Simulation summary

| crystal | symmetry | system | theory | remark | result | experimental value |
|---|---|---|---|---|---|---|
| CaWO4 | I41/a | - | PBE0 | - | ε(0) 10.4 | static permittivity 10.7 (powder, microwave permittivity measurement) |
| tetragonal YIrGe | P4/nmm | - | DFT (r2SCAN) | - | absorptive part ε2 of the interband dielectric function averaged from 800 to 2500 nm 27 | - |
| AlTi2Se4 | Pm | - | r2SCAN+rVV10 | - | maximum on-site magnetic moment 1.06 μ_B; μ_0M_s 0.10 T; modulus of the electron spin polarization P(EF) 13 %; FM stabilisation energy against the most favourable competing order -8 meV per magnetic atom | - |
| orthorhombic S2I2O11 | Pna21 | - | r2SCAN+rVV10 | - | effective electron mass in the c direction 1.8 m_e; electron effective mass along the b axis 1.9 m_e; effective mass of electrons along the crystallographic a axis 25 m_e | - |
| (001)-oriented tetragonal Hf2Pd2InSb surface | I-42d | terminated by half a layer of Pd over Hf2InSb, from the bulk band edges | hybrid DFT (HSE06) | - | surface electron affinity χ 3.79 eV | - |
| monoclinic CaSb2O4 | C2/m | valence-band holes | r2SCAN + SOC | - | peak τ-scaled power factor σS²/τ at 300 K 6.9 ×10¹⁰ W/(m K² s); peak τ-scaled power factor σS²/τ at 600 K 20 ×10¹⁰ W/(m K² s); peak τ-scaled power factor σS²/τ at 900 K 32 ×10¹⁰ W/(m K² s) | - |
| orthorhombic ZnO | Pbca | - | DFT (r2SCAN) | - | E(VB) − E(VB−1) 0.00 eV | - |
| tetragonal Sc4NbRh5 | P4/mmm | - | DFT (r2SCAN) | - | volume-normalized absorption cross section of a small nanosphere in water (400–700 nm) 19 μm²/μm³; volume-normalized absorption cross section of a small nanosphere in water (700–1350 nm) 5.5 μm²/μm³ | - |
| rhombohedral CdAlSbPo | R3m | - | r2SCAN+rVV10 | - | ab-plane effective electron mass 0.056 m_e; effective electron mass in the c direction 0.057 m_e | - |
| MAX-phase Ti2AlN (0001) grown on TiO2 (101) (I41/amd) | - | - | r2SCAN+rVV10 | - | minimum distance across the interface d_min 2.05 Å; interface dipole potential -0.10 eV | - |
| Sc4AsP2S | P2/m | - | DFT (r2SCAN) | - | unscreened Drude plasma frequency ħω_p 3.99 eV; lowest bare plasma energy over all polarisations 3.93 eV; lowest bulk plasmon energy 18.07 eV; αs (opaque sample) 61 %; daylight transmission at 10 nm thickness 40 %; spectral width of the hyperbolic regime 0.00 eV | - |
| hexagonal ordered Cs2RbSb0.5P0.5 | P-6m2 | - | DFT (PBEsol) | - | lowest Γ-point phonon frequency excluding acoustic modes (imaginary reported as negative) 30.58 cm-1 | - |
| hexagonal NbPdGe | P-62m | - | LDA (VWN) | - | average DOS within approximately ±0.2 eV of the Fermi level 0.840 states/eV per atom | - |
| monoclinic ordered Sn0.5Ge0.5F3 | C2/m | - | DFT (r2SCAN) | - | effective hole mass parallel to b 0.95 m_e; hole effective mass at 5 degrees from the direction perpendicular to the ab plane 2.2 m_e; effective mass of holes at 5° to the a-axis 3.6 m_e | - |
| trigonal ZnS | P3m1 | native Zn interstitial | r2SCAN with HSE06 band edges | further charges may be stable | ZPL (h⁺ capture at q = +1) 2.27 eV; lattice relaxation energy for hole capture by the +1 charge state 0.84 eV; peak photon energy emitted if hole capture by the +1 charge state is radiative 1.44 eV; emission bandwidth at 300 K for hole capture by a center of charge +1 0.51 eV | - |
| cubic RbGaH4 | F-43m | +1% biaxial strain in the (111) plane, other dimensions held | hybrid DFT (HSE06) | - | computed smallest valence-to-conduction band gap at the same k-point 6.098 eV | - |
| CuAlCr4Te8 | F-43m | - | r2SCAN+rVV10 | - | average Bader volume of Cu 17.4 Å³; average Bader volume of Al 8.7 Å³; average Bader volume of Cr 12.2 Å³; average Bader volume of Te 35.8 Å³ | - |
| cubic PbS (111) with a monoclinic Bi2O3 (10-1) overlayer | - | - | r2SCAN+rVV10 with HSE06 band edges | - | VBO (Bi2O3 − PbS) -2.05 eV | - |
| Ga6N5Sb | Pm | neutral O interstitial, 24-atom cell, from the pure elements | hybrid DFT (HSE06) | doubtful: it includes the strain energy of another functional's geometry | defect formation enthalpy ΔHf -0.61 eV | - |
| orthorhombic perovskite PbZrO3 | Pbam | - | DFT (r2SCAN) | - | single-crystal elastic constant C11 178 GPa; single-crystal elastic constant C12 79.1 GPa; single-crystal elastic constant C13 64.2 GPa; single-crystal elastic constant C22 257 GPa; single-crystal elastic constant C23 96.9 GPa; single-crystal elastic constant C33 235 GPa | - |
| α-Mg3N2 | - | N-site vacancy, site 8a at 0 0 0 | DD-RSH-CAM | - | charge-state transition level (3+/2+) referenced to the VBM 0.70 eV; charge-state transition level (3+/2+) under the CBM 2.64 eV; charge-state transition level (2+/+) referenced to the VBM 1.41 eV; charge-state transition level (2+/+) under the CBM 1.93 eV; charge-state transition level (+/0) referenced to the VBM 3.31 eV; charge-state transition level (+/0) under the CBM 0.03 eV | - |
| ZrGa2-type TiAl2 | - | Al-site Fe (site 3 of 3), 1 in 24 | PET-OMat-S (machine-learned potential) | - | substitutional energy 0.65 eV | - |
| amorphous SrTiO3 | - | interstitial C | hybrid DFT (HSE06) | this method missed its lab check; a learned potential made the glass | site-to-site standard deviation of the vertical transition level (+1 → +2) relative to the valence band maximum 0.58 eV; site-to-site standard deviation of the vertical transition level (0 → +1) relative to the valence band maximum 0.47 eV; site-to-site standard deviation of the vertical transition level (-1 → 0) relative to the valence band maximum 0.51 eV; site-to-site standard deviation of the vertical transition level (-1 → -2) relative to the valence band maximum 0.36 eV; site-to-site standard deviation of the vertical transition level (-2 → -1) relative to the valence band maximum 0.55 eV | - |
| cubic ordered K1.25Li0.75O | P-43m | - | DFT (LDA) | doubtful: it includes the strain energy of another functional's geometry | E_f -1.26 eV/atom | - |